CuFe<sub>4</sub>AlS<sub>8</sub> (space group R3m)
functional: r²SCAN+DMFT at 600 K with no U on the anions and a fixed double counting, paramagnetic, from the conductivity under 0.5 eV
plasma energy ħω_p from σ<sub>1</sub>(ω) below 0.5 eV in dynamical mean-field theory: 2.88 eV

film of Ta<sub>2</sub>AlC on ZnO(10-10)
functional: DFT-r2SCAN
interfacial energy γ: -2.24 J/m^2

La<sub>2</sub>Hf<sub>2</sub>O<sub>7</sub>(110)/Si<sub>3</sub>Ge(112) [diamond structure (110)]
functional: r²SCAN+rVV10
work per unit area to separate the interface into two free surfaces: 1.34 J/m^2
minimum interfacial distance: 1.72 Å
dipole potential step across the interface: -1.97 eV

AgRuTaO<sub>5</sub> (space group Pbam)
functional: DFT-r2SCAN
largest site-resolved magnetic moment: 1.04 Bohr magnetons
spontaneous magnetization: 0.00 T
energy of the lowest non-ferromagnetic order relative to the ferromagnetic state: -76 meV per magnetic atom

cubic perovskite cesium calcium chloride
functional: r²SCAN+rVV10 shifted to the HSE06 gap
photon energy at which the direct absorption coefficient reaches 10 μm⁻¹: 7.34 eV
absorption coefficient at 589 nm from direct transitions: 0.00 per μm
photovoltaic efficiency limit of a 0.5 μm film from direct optical transitions: 0.0 %

KCuSe<sub>2</sub> (space group P4/mbm), (401) face
functional: DFT-r2SCAN
remark: perhaps lowered by a distortion
surface energy: 0.3 J/m^2

Co<sub>3</sub>Zn<sub>5</sub> (space group Cmmm)
functional: DFT-r2SCAN
C<sub>44</sub>: 97.4 GPa
C<sub>55</sub>: 96.1 GPa
C<sub>66</sub>: 97.1 GPa

FeVO4 (space group P-1)
functional: PBEsol, on the structure from r²SCAN+U
electronic dielectric constant calculated with PBEsol: 15.83

Mn<sub>2</sub>FePd<sub>5</sub> (space group I4/mmm)
functional: DFT-r2SCAN
imaginary part of the interband dielectric function at 0.5 eV: 91
imaginary part of the interband dielectric function at 0.75 eV: 52
imaginary part of the interband dielectric function at 1 eV: 38
imaginary part of the interband dielectric function at 1.25 eV: 29
imaginary part of the interband dielectric function at 1.5 eV: 29
imaginary part of the interband dielectric function at 2 eV: 30

YMgCo<sub>4</sub> (space group F-43m)
functional: DFT-r2SCAN
unscreened Drude ħω_p: 4.09 eV
lowest plasmon frequency: 13.96 eV
plasmonic FOM (−Re ε/Im ε) at 633 nm: 0.60
total solar absorptance of an opaque surface: 36 %
visible transmittance T<sub>vis</sub> at a film thickness of 10 nm: 26 %
absorptive part ε<sub>2</sub> of the interband dielectric function averaged from 800 to 2500 nm: 48

Ag2 Cu1 Ta1 Te4 (space group P-42m)
functional: r²SCAN with spin–orbit coupling
Seebeck coefficient S<sub>a</sub> of the undoped material at 600 K: 560 uV/K
Seebeck coefficient S<sub>a</sub> of the undoped material at 900 K: 406 uV/K
Seebeck coefficient along c at zero doping and T = 600 K: -42 uV/K
Seebeck coefficient along c at zero doping and T = 900 K: 67 uV/K

CsKSrI<sub>4</sub> (space group I4mm)
functional: r²SCAN+rVV10
effective mass of electrons: 0.41 m₀

cubic CdSe(110)/ilmenite-type CaSnO<sub>3</sub>(01-12)
functional: r²SCAN+rVV10
work per unit area to separate the interface into two free surfaces: 0.585 J/m^2
minimum interfacial distance: 2.25 Å
dipole potential step across the interface: 1.08 eV

Ba(O<sub>2</sub>)<sub>2</sub> (barium superoxide) (space group P2<sub>1</sub>/c), (010) face, top layer O, then O and Ba, from the bulk band edges
functional: DFT-HSE06
surface electron affinity (EA): 4.0 eV

Ge5F12 (space group P21/c)
functional: DFT-r2SCAN
formation enthalpy: -2.3 eV atom⁻¹

1T-hafnium disulfide (space group P-3m1)
functional: r²SCAN0
computed electronic band gap: 2.8 eV
lab value: band gap 2.06 eV (20 K, transmittance and thermoreflectance)

Ra6Bi2O11 (space group I-4)
functional: DFT-r2SCAN
ΔE for O<sub>2</sub> release: 2.70 eV per molecule
mass loss as O<sub>2</sub> in the first decomposition step: 0.8 %

AgInSe2 (space group R-3m)
functional: HSE06 with spin–orbit coupling
valence band effective density of states N<sub>v</sub> at 300 K: 1.9e+20 cm^-3

Ba<sub>2</sub>GaNbO<sub>6</sub> (space group P4/mmm)
functional: DFT-r2SCAN
remark: doubtful
hole conductivity effective mass (directional harmonic mean): 1.515 m₀

Ga<sub>2</sub>SiTe (space group I-42d)
functional: DFT-HSE06
computed smallest valence-to-conduction band separation at the same k-point: 1.56 eV
computed energy gap including spin-orbit interaction: 1.29 eV

CuGaS<sub>2</sub> (copper gallium sulfide) (space group P6<sub>3</sub>/mmc)
functional: DFT-PBEsol
Voigt–Reuss–Hill shear modulus: 19.84 GPa
Hill-averaged Young's modulus: 54.79 GPa
stiffness matrix element C11: 98.96 GPa
stiffness matrix element C12: 40.31 GPa
stiffness matrix element C13: 48.84 GPa

NaAlO2 (space group P63/mmc)
functional: PBEsol+D3
mean atomic volume: 11 Å^3/atom

Mg<sub>3</sub>Fe<sub>4</sub>V<sub>6</sub>O<sub>24</sub> (space group P-1), (010) face, top layer O (out of FeO<sub>3</sub>), then FeO<sub>2</sub> (out of FeO<sub>3</sub>) and V
functional: r²SCAN+U
occupied surface-state level above the bulk VBM: 0.48 eV
half the trace of the surface stress tensor (tensile positive): 1.7 N/m

Mg<sub>2</sub>ZrO<sub>4</sub> (space group Pbam)
functional: MACE-MPA-0 (machine-learned potential)
formation enthalpy: -3.0 eV atom⁻¹

CaZrTeO6 (space group P-31c), holes
functional: HSE06 with spin–orbit coupling
remark: The holes are so heavy that they may hop rather than move in bands, which the calculation assumes
Seebeck coefficient S at T = 600 K and doping concentration 1e+18 cm⁻³: 861 uV/K
Seebeck coefficient S at T = 600 K and doping concentration 1e+19 cm⁻³: 662 uV/K
Seebeck coefficient S at T = 600 K and doping concentration 1e+20 cm⁻³: 464 uV/K
Seebeck coefficient S at T = 600 K and doping concentration 1e+21 cm⁻³: 264 uV/K

CaYAu<sub>5</sub>Ga<sub>2</sub> (space group P4/mmm)
functional: DFT-r2SCAN
occupation n_4p per Ga atom: 2.7
occupied Ga 4p band center relative to the Fermi level: -3.70 eV

t-ZrO<sub>2</sub>(100) on CaWO<sub>4</sub>(001), fit 2
functional: r²SCAN+rVV10 with HSE06 band edges
VBM of ZrO<sub>2</sub> relative to CaWO<sub>4</sub>: 1.02 eV
CBM of ZrO<sub>2</sub> relative to CaWO<sub>4</sub>: 1.13 eV

fluorite-type PtGa<sub>2</sub> (space group Fm-3m)
functional: DFT-r2SCAN
Raman shift of the strongest line: 166 cm⁻¹

C<sub>7</sub>H<sub>15</sub>NaO<sub>7</sub>Te (space group P2<sub>1</sub>)
functional: r²SCAN+rVV10
K/G: 1.90
longitudinal acoustic velocity: 3.95 km/s
shear wave velocity: 2.20 km/s
Debye sound velocity v<sub>D</sub>: 2.45 km/s
Debye temperature T<sub>D</sub>: 349 K
theoretical minimum κ<sub>L</sub>: 1.1 W m-1 K-1

Ra3Y2Cu2PtO10 (space group C2/m)
functional: DFT-r2SCAN
shortest Cu–O distance: 1.96 Å
shortest Pt–O distance: 2.01 Å
shortest Y–O distance: 2.28 Å
shortest Ra–O distance: 2.57 Å

ThSe<sub>2</sub>Cl<sub>2</sub> (space group C2/m), biaxially strained by +3% in the (001) plane, cell otherwise fixed
functional: r²SCAN+D3(BJ)
remark: without LO-TO splitting
top zone-centre optical mode: 293 cm⁻¹

K<sub>5</sub>TcO<sub>4</sub>F<sub>2</sub> (space group Amm2)
functional: DFT-r2SCAN
magnetic moment per atom: 0.0 Bohr magnetons per atom